Simulation summary

With DFT (r2SCAN), we obtain for Ru7B3 in P6_3mc a K0 of 313 GPa.

Calculations on ordered Al0.5In0.5Se in P4/mmm (superlattice with a 1 + 1 repeat) with DFT-PBEsol yield a K0 of 65 GPa.

With r²SCAN+U, we obtain for Ca4Zn3FeSi8O24 in P1 a K0 of 118 GPa.

Calculations on Sc2Co2Ge in C2/c with DFT (r2SCAN) yield a K0 of 116 GPa.

Calculations on NiSbTe in Pmn2_1 with DFT (r2SCAN) yield a K0 of 87 GPa.

With DFT (r2SCAN), we obtain for Au2Si in Fm-3m a K0 of 132 GPa.

Calculations on Hf4C2TeSe in P-6m2 with DFT (r2SCAN) yield a K0 of 159 GPa.

Calculations on AlCl3 in C2/m with r²SCAN+rVV10 yield a K0 of 24 GPa.

With DFT (r2SCAN), we obtain for Heusler ScPd2Al in Fm-3m a K0 of 143 GPa.

With DFT (r2SCAN), we obtain for Pt2Ag3Au in P-3m1 a K0 of 162 GPa.

Experimentally, ZrB2 (P6/mmm) has a bulk modulus of 240.1 GPa (single crystal, 300 K, rectangular parallelepiped resonance). With DFT (r2SCAN), we obtain for AlB2-type zirconium boride a K0 of 243 GPa.

Calculations on Ti3Ni5 in P4/mmm with DFT (r2SCAN) yield a K0 of 187 GPa.

With DFT (r2SCAN), we obtain for NbPtGe in Pnma a K0 of 204 GPa.

With DFT (r2SCAN), we obtain for Y12Ni5Ga in Immm a K0 of 59 GPa.

With DFT (r2SCAN), we obtain for AcZrAsO2 in Cmcm a K0 of 121 GPa.

Calculations on Sr2PdInO6 in P21/c with DFT (r2SCAN) yield a K0 of 148 GPa.